Computed values

Task: estimate the G0W0 with spin-orbit coupling result for ScNa2IO6 [R-3, rhombohedral].
Answer: calculated electronic band gap 5.19 eV

Task: estimate the r2SCAN meta-GGA result for Tc3MoZr2 [R-3m, rhombohedral].
Answer: calculated electronic band gap 0.00 eV

Q: What does HSE06 hybrid DFT give for strontium fluoroiodide [Pnma, orthorhombic]?
A: The calculated electronic band gap is 5.18 eV.

Q: What does r²SCAN+rVV10 give for MgBaSbBr [P-3m1, trigonal]?
A: The calculated electronic band gap is 1.71 eV.

As measured, Si0.5Ge0.5 (alloy, amorphous) has an optical gap of 1.43 eV (film, hydrogenated a-Si,Ge:H, about 50 at.% Ge, magnetron sputtered, Tauc plot).
Q: What does r2SCAN meta-GGA give for ordered Si0.5Ge0.5 [Pmma, orthorhombic]?
A: The calculated electronic band gap is 0.58 eV.

Q: What does HSE06 hybrid DFT give for NaP2N3F2 [Cm, monoclinic]?
A: The calculated electronic band gap is 6.34 eV.

Measurements on ZnO (P63mc) find a band gap of 3.3 eV (adamantine, 300 K).
Task: estimate the GW (G0W0 from PBE) result for wurtzite zinc oxide [P63mc, hexagonal].
Answer: calculated electronic band gap 1.84 eV

Task: estimate the HSE06 hybrid DFT result for ordered CsGeBr1.5Cl1.5 [P3m1, trigonal].
Answer: calculated electronic band gap 3.83 eV

Task: estimate the DD-r²SCANH with spin-orbit coupling result for PdRb2F6 [Fm-3m, cubic].
Answer: calculated electronic band gap 7.97 eV

Q: What does r2SCAN meta-GGA give for ZrYPS2 [Fddd, orthorhombic]?
A: The calculated electronic band gap is 0.62 eV.

In the lab, unstrained C (diamond, Fd-3m) shows a band gap of 5.5 eV (bulk).
Q: What does GW (G0W0 from PBE) give for carbon [Fd-3m, cubic] (+1.6% (001) biaxial strain)?
A: The calculated electronic band gap is 4.89 eV.

As measured, unstrained Mg2Si (antifluorite, Fm-3m) has a band gap of 0.77 eV (0 K).
Task: estimate the WC result for beta-magnesium silicide (-0.75% (001) biaxial strain) (remark: doubtful: the gap is so narrow that the bands may be crossed or inverted).
Answer: calculated electronic band gap 0.08 eV

Q: What does r²SCAN+U+rVV10 give for MnCuK2Br6 [P4/mbm, tetragonal]?
A: The calculated electronic band gap is 0.00 eV.

Q: What does HSE06 hybrid DFT give for K4NaAlS4 [I222]?
A: The calculated electronic band gap is 3.72 eV.

Q: What does r²SCAN+rVV10 give for TeOF2 [P41, tetragonal]?
A: The calculated electronic band gap is 4.97 eV.

Task: estimate the HSE06 hybrid DFT result for mercurous sulfate [P2/c, monoclinic].
Answer: calculated electronic band gap 3.12 eV

Task: estimate the r²SCAN+rVV10 result for Hg3IBr5 [Cc, monoclinic].
Answer: calculated electronic band gap 2.35 eV

Q: What does DFT (PBE) give for TcBe2 [Fd-3m]?
A: The calculated electronic band gap is 0.00 eV.

Q: What does HSE06@PBE give for magnesite (MgCO3) [R-3c] (+1% biaxial strain in the (0001) plane)?
A: The calculated electronic band gap is 7.20 eV.

As measured, MgTiO3 (R-3) has a band gap of 3.7 eV (298 K).
Task: estimate the DFT (PBE) result for geikielite (magnesium titanate) [R-3, rhombohedral].
Answer: calculated electronic band gap 3.58 eV

In experiments on unstrained LiZnN (F-43m), the band gap is 1.91 eV (at an unstated temperature).
Task: estimate the WC result for lithium zinc nitride [F-43m, cubic] (-1.5% (111) biaxial strain).
Answer: calculated electronic band gap 0.74 eV

Q: What does DFT (PBEsol) give for Bi2Cu3 [P-3m1, trigonal]?
A: The calculated electronic band gap is 0.00 eV.

When Zn2MgO3 (alloy, P63mc) is measured, the band gap is 3.99 eV (film, optical transmission).
Q: What does PBE0 give for Zn2MgO3 [P3m1, trigonal] (uniaxially strained by +1% along [0001])?
A: The calculated electronic band gap is 3.67 eV.

Task: estimate the HSE06+D3 result for AlI3 [R-3].
Answer: calculated electronic band gap 2.93 eV